Calculated properties

r2SCAN+rVV10 gives La3Sb5Ti (P6_3/mcm, No. 193) a mean Bader basin volume (La) of 22.8 Å³, a mean Bader basin volume (Ti) of 12.1 Å³ and a mean Bader basin volume (Sb) of 33.6 Å³.

r2SCAN+SOC predicts that holes in Ca4MgS5 (Immm) has a highest power factor over relaxation time (with a coefficient of at least 100 microvolt per K, 300 K) of 8.8 ×10¹⁰ W/(m K² s).

r2SCAN+rVV10 gives HgLi2Se4Sn (I-42m, No. 121) a formation energy of -0.79 eV per atom.

r²SCAN predicts that N2Sc3 (P-3m1, No. 164) has a rms displacement at 298 K (Sc, c) of 0.062 Å, a rms displacement at 298 K (Sc, perpendicular to c) of 0.062 Å, a rms displacement at 298 K (N, c) of 0.072 Å and a rms displacement at 298 K (N, perpendicular to c) of 0.065 Å.

SCAN gives RbNaZn2P2 (P-3m1) a theoretical band gap of 1.25 eV.

r²SCAN gives La3Fe2Cu2Si4 (Immm) an elastic constant (C11) of 185 GPa, an elastic constant (C12) of 51.0 GPa, an elastic constant (C13) of 57.7 GPa, an elastic constant (C22) of 148 GPa, an elastic constant (C23) of 64.4 GPa and an elastic constant (C33) of 156 GPa.

r2SCAN+rVV10 predicts that InAs(110) (F-43m) with a WC(10-10) (P-6m2) overlayer (remark: this method failed a lab check: work of separation) has a work of separation of 1.64 J/m².

r2SCAN+rVV10 predicts that BaGa2Se4 (I422, No. 97) has a hole mass (in the ab plane) of 0.96 m_e and a hole mass (along c) of 1.1 m_e.

r2SCAN+rVV10 gives FHg2Rb (Cmcm, No. 63) an energy above hull of 132 meV/atom, a cohesive energy of 2.13 eV/atom, a density of 7.59 g/cm³ and a formation energy with spin-orbit coupling of -1.299 eV/atom.

r²SCAN predicts that Ba5Ag3 (P4/ncc) has a volume of 41.4 Å³ per atom.

r2SCAN+rVV10 gives GaSe (C2/m) (at 300 K) a lattice thermal conductivity (a) of 3.0 W/(m K), a lattice thermal conductivity (b) of 15 W/(m K) and a lattice thermal conductivity (c) of 3.9 W/(m K). Experimentally, GaSe (P-6m2) has a thermal conductivity of 2 W/(m K) (single crystal, along c, 300 K, read from curves of Guseinov & Rasulov 1966). Experimentally, GaSe (phase not stated) has a thermal conductivity of 9 W/(m K) (in the basal plane).

r2SCAN+SOC predicts that Au3SbSe4 (I-42m, No. 121) has a volume of 26.8 Å³ per atom.

r²SCAN predicts that OSc6Zr2 (C2/m, No. 12) has a volume of 21.3 Å³ per atom.

HSE gives InCrVCl6 (P312) a sizes of the largest moments within atomic spheres (Cr) of 2.82 μB and a sizes of the largest moments within atomic spheres (V) of 2.48 μB.

r2SCAN+rVV10 predicts that C24H22O12P4Rb2 (P-1) has a volume of 10.2 Å³ per atom.

r²SCAN gives MoN9 (Pm-3m, No. 221) a lowest optical vibration at Γ of -6 cm⁻¹ and a highest vibration at Γ, without the longitudinal shift of 2266 cm⁻¹.

AM05 predicts that BHfPt3 (Pm-3m, No. 221) (on the lattice of HfRh3B) has a lowest optical phonon at the zone centre (negative if imaginary) of -124.8 cm⁻¹.

r²SCAN gives AlF6NaZn (P-31c, No. 163) a mean Bader basin volume (Na) of 8.4 Å³, a mean Bader basin volume (Zn) of 8.8 Å³, a mean Bader basin volume (Al) of 3.0 Å³ and a mean Bader basin volume (F) of 14.6 Å³.

r²SCAN predicts that O6PtSnSr2 (P2_1/c, No. 14) (at 600 K) has a lattice thermal conductivity of 2.1 W/(m K), an isotopically pure lattice thermal conductivity of 2.1 W/(m K), a lattice thermal conductivity in 100 nm grains of 1.9 W/(m K), a lattice thermal diffusivity of 0.70 mm²/s, an isochoric heat capacity of 3.04 MJ/(m³ K) and a heat capacity weighted anharmonic linewidth percent of frequency of 7.0.

r2SCAN+rVV10 predicts that the AsRuTi(21-31) surface (P-62m, No. 189) has a surface energy of 1.88 J/m².

r2SCAN+rVV10 gives Cl14CsV (C2, No. 5) an energy above hull of 115 meV/atom, a cohesive energy of 2.30 eV/atom and a density of 2.35 g/cm³.

r²SCAN predicts that RuTeSe (P21/c) has an energy above hull of 22 meV/atom, a cohesive energy of 4.14 eV/atom, a density of 8.21 g/cm³ and a formation energy with spin-orbit coupling of -0.433 eV/atom.

HSE06+SOC predicts that free holes in AlBiO3 (Pcca, No. 54) has a Seebeck coefficient at 300 K (doping 1e+18 per cm³) of 596 μV/K, a Seebeck coefficient at 300 K (doping 1e+19 per cm³) of 399 μV/K, a Seebeck coefficient at 300 K (doping 1e+20 per cm³) of 214 μV/K and a Seebeck coefficient at 300 K (doping 1e+21 per cm³) of 78 μV/K.

r2SCAN+D3(BJ) predicts that S2Se4TiZr2 (C2/m, No. 12) has a density of 4.812 g/cm³, a mean distance to the nearest neighbour of 2.561 Å, a lattice constant a of 13.59 Å, a lattice constant b of 3.673 Å, a lattice constant c of 8.755 Å and a β of the conventional cell of 105.5 °.

r²SCAN gives Sr4Mg3Al (P4/mmm) an electrons per atom (filled shells, Al 3p) of 2.9 and a band centre from the Fermi level (filled shells, Al 3p) of -1.04 eV.

GGA-PBEsol gives As2CoMo (P6_3/mmc, No. 194) a volume of 14.5 Å³ per atom.

HSE gives MoP3O9 (Cc) a sizes of the largest moments within atomic spheres (Mo) of 1.77 μB.

r2SCAN+U predicts that Cu3Mn2O8 (P-1, No. 2) has an elastic constant (C44) of 36.5 GPa, an elastic constant (C55) of 41.4 GPa, an elastic constant (C66) of 58.9 GPa, an elastic constant (C14) of -7.7 GPa, an elastic constant (C15) of 43.5 GPa and an elastic constant (C16) of -19.6 GPa.

r2SCAN+rVV10 predicts that C14H15BrN2O (P2_1, No. 4) has a nearest neighbours (H–O) of 1.00 Å, a nearest neighbours (C–H) of 1.08 Å, a nearest neighbours (C–N) of 1.15 Å, a nearest neighbours (C–C) of 1.33 Å and a nearest neighbours (C–Br) of 1.90 Å.

HSE06+SOC gives Ba3P6Si4 (P2_1/m, No. 11) a undoped Seebeck coefficient (best conducting, 600 K) of -749 μV/K, a undoped Seebeck coefficient (best conducting, 900 K) of -606 μV/K, a undoped Seebeck coefficient (second, 600 K) of 630 μV/K, a undoped Seebeck coefficient (second, 900 K) of 501 μV/K, a undoped Seebeck coefficient (third, 600 K) of 334 μV/K and a undoped Seebeck coefficient (third, 900 K) of 162 μV/K.

rev-vdW-DF2 predicts that MoNbTe4 (P-6m2, No. 187) has a formation energy of -0.33 eV per atom.

r²SCAN gives InNdPt (P-62m, No. 189) a mean interband ε2 from 800 to 2500 nm of 26.